DFT results

When LaPtPb (P-62m) is calculated with r2SCAN, the average volume per atom is 25.1 Å^3/atom. When KSr2Ca2Ta3S12 (I-42d) is calculated with r2SCAN, the average volume per atom is 29.0 Å^3/atom. When Ag2PdO2 (Immm) is calculated with r2SCAN, the average volume per atom is 13.7 Å^3/atom. When it is measured, the volume is 13.56 Å³/atom (diffraction). We ran SevenNet-0 (machine-learned potential) on Mo3ZrN4 (P-6m2) and found that its average volume per atom is 10.7 Å^3/atom.